{"formula": "hcp Re", "sg": "P63/mmc", "xc": "PET-OMAD-S (machine-learned potential)", "absolute entropy at 298.15 K [J/(mol K)]": 37.78, "experimental value": "standard entropy = 36.9 J/(mol K) (298.15 K, evaluated compilation)"}
{"formula": "wurtzite BP", "xc": "PET-OMAD-S (machine-learned potential)", "absolute entropy at 298.15 K [J/(mol K)]": 21.54, "experimental value": "BP (cubic, F-43m): standard entropy = 6.4 cal/(mol K) (298 K)"}
{"formula": "rhombohedral ordered In0.5Al0.5N", "sg": "R-3m", "xc": "DFT-PBEsol", "absolute entropy at 298.15 K [J/(mol K)]": 34.92}
{"formula": "rhombohedral AlH3", "sg": "R-3c", "case": "under 1.5 GPa pressure", "xc": "DFT-PBEsol", "absolute entropy at 298.15 K [J/(mol K)]": 30.332, "experimental value": "AlH3 (hexagonal, R-3c) at ambient pressure: standard entropy = 7.18 cal/(mol K) (298.15 K, low-temperature calorimetry)"}
{"formula": "trigonal Hf2TiC3", "sg": "P-3m1", "xc": "PET-OMAD-S (machine-learned potential)", "absolute entropy at 298.15 K [J/(mol K)]": 107.76}
{"formula": "hexagonal BaAgAs", "sg": "P63/mmc", "xc": "DFT-PBEsol", "absolute entropy at 298.15 K [J/(mol K)]": 134.34}
{"formula": "CuAl3", "sg": "I4/mmm", "xc": "PET-OMAD-S (machine-learned potential)", "absolute entropy at 298.15 K [J/(mol K)]": 129.12}
{"formula": "rhombohedral NaScS2", "sg": "R-3m", "xc": "PET-OMAD-S (machine-learned potential)", "absolute entropy at 298.15 K [J/(mol K)]": 111.36}
{"formula": "trigonal MgZn2Te3", "sg": "P3m1", "xc": "DFT-PBEsol", "absolute entropy at 298.15 K [J/(mol K)]": 243.66}
{"formula": "hexagonal LiI", "xc": "DFT-PBEsol", "absolute entropy at 298.15 K [J/(mol K)]": 82.70, "mean long-wavelength refractive index": 1.814, "linear birefringence (e-ray index minus o-ray index)": 0.012, "experimental value": "LiI (Fm-3m): standard entropy = 86.78 J/(mol K) (298.15 K), refractive index = 1.96 (at 470 nm, Eu-activated)"}
{"formula": "trigonal ordered Mg0.5Cd0.5Te", "sg": "P3m1", "xc": "PET-OMAD-S (machine-learned potential)", "absolute entropy at 298.15 K [J/(mol K)]": 87.00}
{"formula": "trigonal Pb2MgS3", "sg": "P-3m1", "xc": "PET-OMAD-S (machine-learned potential)", "absolute entropy at 298.15 K [J/(mol K)]": 230.16}
{"formula": "2H-AgGaO2", "xc": "PET-OMAD-S (machine-learned potential)", "absolute entropy at 298.15 K [J/(mol K)]": 91.72}
{"formula": "moissanite-6H (SiC)", "xc": "PET-OMAD-S (machine-learned potential)", "absolute entropy at 298.15 K [J/(mol K)]": 17.512, "experimental value": "standard entropy = 16.5 J/(mol K) (6-layer polytype, 298.15 K, evaluated compilation)"}
{"formula": "LiBaBi", "sg": "P63/mmc", "xc": "PET-OMAD-S (machine-learned potential)", "absolute entropy at 298.15 K [J/(mol K)]": 131.73}
{"formula": "cooperite (PtS)", "case": "under 2.5 GPa pressure", "xc": "PET-OMAD-S (machine-learned potential)", "absolute entropy at 298.15 K [J/(mol K)]": 58.66, "experimental value": "PtS (P42/mmc) at ambient pressure: standard entropy = 55.1 J/(mol K) (298 K)"}